compound  symmetry  system  theory  remark  result  experiment
ZrHf2CN2  P3m1  -  r2SCAN+SOC  -  atomic volume 12.1 A^3/atom  -
RaAg2SnTe4  C2221  -  HSE06  -  theoretical band gap E_g 0.86 eV  -
TaWMo2As2P2  Pmm2  2 + 2 superlattice  r2SCAN  -  mass per unit volume 10.23 g/cm³; average distance from each atom to its closest neighbor 2.500 Å; lattice constant a 3.298 Å; unit cell dimension b 13.23 Å; c-axis lattice parameter 5.721 Å; mean separation ⟨d⟩ between phosphorus and its 6 closest neighbors 2.480 Å  -
potassium trifluorochromate(II)  I4/mcm  -  r2SCAN+U  -  atomic volume 14.7 A^3/atom  volume 14.69 Å³/atom (diffraction)
rocksalt lead monoselenide  Fm-3m  -2.4% biaxial strain in the (001) plane  PBEsol  -  lowest zone-centre optic mode frequency (negative when imaginary) 46.56 cm-1  -
fluorite-type LaH2  Fm-3m  -  PBEsol  -  lowest zone-centre optic mode frequency (negative when imaginary) 837.8 cm-1; electron-phonon coupling parameter 0.197; 300 K electron mean free path 10.53 nm  -
Pd5Th  C2/m  -  r2SCAN  -  atomic volume 17.3 A^3/atom  -
fluorite-type Sn2Pt  Fm-3m  -  PET-OMAD-S (machine-learned potential)  -  longitudinal wave speed c_L in a polycrystal 3.230 km/s; S-wave velocity of the polycrystalline material 1.156 km/s; Debye temperature (elastic) 138.8 K  -
potassium hexafluorobismuthate(V)  P42/mcm  -  r2SCAN  -  mass per unit volume 4.28 g/cm³; energy relative to the most stable decomposition products 5 meV per atom; cohesive energy (E_coh) 3.43 eV per atom  -
B2NP  Cm  -1.5% uniaxial strain along [010]  r2SCAN+D3(BJ)  -  maximum first-shell bond length around nitrogen 1.541 Å; average strain perpendicular to the loading direction 0.233 %  -
beta-lead difluoride  -  -  r2SCAN+rVV10  -  lowest zone-centre optic mode frequency (negative when imaginary) 121.7 cm-1  -
Cs3SbSe4  I-43m  -  r2SCAN+rVV10  -  atomic volume 39.6 A^3/atom  -
Cu2BeF6  P21/c  -  r2SCAN+rVV10  -  net spin moment 0.00 μB/atom  -
AgRhF4  P-421m  -  r2SCAN+rVV10  -  mass per unit volume 5.57 g/cm³; cohesive energy (E_coh) 3.59 eV per atom  -
AlCoSr2O5  Cc  -  r2SCAN  -  formation energy from the elements -2.68 eV per atom  -
TiCo3Se4  P-4  -  r2SCAN  -  net spin moment 0.00 μB/atom  -
NaTl-type LiZn  Fd-3m  -  PBEsol  without LO-TO splitting  highest optical phonon frequency at Γ 412 cm-1  -
copper disulphide  Pnnm  -  PBEsol  -  intrinsic coherence length ξ_0 1571 nm; twice the first moment of the Eliashberg function α²F(ω) 218 meV²; clean-limit London penetration depth 46 nm; logarithmically averaged phonon energy ħω_log 18.2 meV  -
Au2Y3  P4/mbm  -  r2SCAN, for the best-conducting or the mean polarisation  -  lowest plasmon resonance energy (max-conductivity or avg. polarization) 11.85 eV  -
TcHfSb  I4/mmm  -  linear response in PBEsol  -  λ_e-ph 0.40  -
fcc platinum  -  -1.5% biaxial strain in the (001) plane  r2SCAN  -  ρ(300 K) 9.7 μΩ cm  unstrained Pt (Fm-3m): resistivity 9.81 μΩ cm (273 K, bulk metal)
ordered Sn0.25Ge0.75S0.25Se0.75  Pm  neutral Sn on the Se site (next to 3 Ge), 32-atom cell, from the pure elements  r2SCAN+rVV10  doubtful: it includes the strain energy of another functional's geometry  E_f 2.12 eV  -
Ga2In4P3Sb3  Cm  -  PBEsol  -  atomic volume 27.7 A^3/atom  -
CaMgZn  Pnma  -  PBE  -  mass per unit volume 2.88 g/cm³; cohesive energy (E_coh) 1.72 eV per atom; DOS at E_F 0.59 per eV per atom  -